First-principles data

| Compound | Case | Functional | Mean linear thermal expansion coefficient at 300 K [10⁻⁶/K] | Mean Grüneisen parameter at 300 K | Heat capacity at constant pressure at 300 K [J/(mol K)] | Entropy at 298.15 K [J/(mol K)] | experiment |
|---|---|---|---|---|---|---|---|
| Ge | at 3 GPa | PET-OMAD-S (machine-learned potential) | 4.418 | 0.587 | 23.05 | 32.26 | Ge (Fd-3m) at ambient pressure: linear thermal expansion coefficient = 5.92 10⁻⁶/K (300 K), Grüneisen parameter = 0.72 (at normal volume (V/V0 = 1)), standard entropy = 31.1 J/(mol K) (298.15 K, evaluated compilation); Ge (diamond, Fd-3m) at ambient pressure: heat capacity = 22.5 J/(mol K) (300 K) |